First-principles data

rhombohedral Ag6 F12 Hf1 (space group R3̄) | r²SCAN | Cv(50 K) 173 J/(mol K) | Cv(100 K) 300 J/(mol K) | Cv(200 K) 401 J/(mol K) | Cv(298 K) 435 J/(mol K) | Cv(600 K) 464 J/(mol K) | Cv(1000 K) 469 J/(mol K)
rhombohedral Mo1 Ta2 W4 (space group R3̄m) | PBEsol+DMFT | Sommerfeld coefficient 6.685 mJ/(mol K²)
orthorhombic B4 Cr3 V3 (space group Amm2) | r²SCAN | energy above the ground-state hull 90 meV/atom | cohesive energy 5.47 eV per atom | density of states at the Fermi energy 0.42 per eV per atom | bare electronic specific heat coefficient γ 9.8 mJ/(mol K²) | D_calc 6.31 g/cc
NiCuGa4 (space group I4/mcm) | r²SCAN | energy above the ground-state hull 72 meV/atom | cohesive energy 3.48 eV per atom | density of states at the Fermi energy 0.43 per eV per atom | bare electronic specific heat coefficient γ 6.12 mJ/(mol K²) | D_calc 7.62 g/cc
CoNiW2P4 (space group P-3m1) | PBEsol+DMFT | Sommerfeld coefficient 7.784 mJ/(mol K²)
LaNi2AsN (space group Cmcm), +4.5% shear strain between [001] and [010] | PBEsol+DMFT | Sommerfeld coefficient 10.480 mJ/(mol K²)
tetragonal Ir1 O6 Sr2 Zn1 (space group I4/m) | r²SCAN | Cv(50 K) 45 J/(mol K) | Cv(100 K) 104 J/(mol K) | Cv(200 K) 172 J/(mol K) | Cv(298 K) 204 J/(mol K) | Cv(600 K) 235 J/(mol K) | Cv(1000 K) 244 J/(mol K)
La5YP6 (space group C2/m) | r2SCAN+rVV10 | energy above the ground-state hull 15 meV/atom | cohesive energy 5.71 eV per atom | density of states at the Fermi energy 0.02 per eV per atom | bare electronic specific heat coefficient γ 0.7 mJ/(mol K²) | D_calc 4.99 g/cc
trigonal As2 Eu1 La1 Pd2 (space group P3̄m1) | r²SCAN | energy above the ground-state hull 0.0 meV/atom | cohesive energy 4.63 eV per atom | density of states at the Fermi energy 0.64 per eV per atom | bare electronic specific heat coefficient γ 9.06 mJ/(mol K²) | D_calc 8.10 g/cc
Zr8Ni3Au (space group C222) | r²SCAN | energy above the ground-state hull 28 meV/atom | cohesive energy 5.57 eV per atom | density of states at the Fermi energy 0.92 per eV per atom | bare electronic specific heat coefficient γ 26.0 mJ/(mol K²) | D_calc 8.01 g/cc | formation enthalpy with spin-orbit coupling -0.339 eV per atom
In3Ga3Sn (space group R-3) | r²SCAN | energy above the ground-state hull 108 meV/atom | cohesive energy 2.60 eV per atom | density of states at the Fermi energy 0.36 per eV per atom | bare electronic specific heat coefficient γ 5.95 mJ/(mol K²) | D_calc 6.71 g/cc | formation enthalpy with spin-orbit coupling 0.109 eV per atom
orthorhombic Co3 W1 (space group Pmmn) | r²SCAN | Cv(50 K) 17.2 J/(mol K) | Cv(100 K) 53.2 J/(mol K) | Cv(200 K) 83.6 J/(mol K) | Cv(298 K) 92.0 J/(mol K) | Cv(600 K) 97.6 J/(mol K) | Cv(1000 K) 99.2 J/(mol K)
rhombohedral Au4 Ba1 Mg2 Zn1 (space group R3̄m) | r²SCAN | energy above the ground-state hull 83 meV/atom | cohesive energy 3.13 eV per atom | density of states at the Fermi energy 0.40 per eV per atom | bare electronic specific heat coefficient γ 7.52 mJ/(mol K²) | D_calc 9.93 g/cc | formation enthalpy with spin-orbit coupling -0.553 eV per atom
cubic Al1 O6 Rh1 Sr2 (space group Fm3̄m) | r²SCAN | energy above the ground-state hull 0.0 meV/atom | cohesive energy 5.39 eV per atom | density of states at the Fermi energy 0.29 per eV per atom | bare electronic specific heat coefficient γ 6.7 mJ/(mol K²) | D_calc 5.87 g/cc
orthorhombic Ca1 Pd5 Si3 (space group Pnma) | r²SCAN | energy above the ground-state hull 0.0 meV/atom | cohesive energy 4.84 eV per atom | density of states at the Fermi energy 0.36 per eV per atom | bare electronic specific heat coefficient γ 7.65 mJ/(mol K²) | D_calc 7.66 g/cc
orthorhombic lanthanum nickel dicarbide (space group Amm2) | r²SCAN | superconducting gap Δ 1.6 meV | superconducting gap spread 47 % | London penetration depth λL 83 nm | superconducting coherence length 24 nm | phonon-enhanced Sommerfeld coefficient 8.5 mJ/(K² mol of formula units) | DOS at EF summed over both spin channels 0.51 per eV per atom; vs measured: Sommerfeld coefficient = 7.72 mJ/(mol K²) (from 3.5 to 20 K, from the heat capacity, on a polycrystal)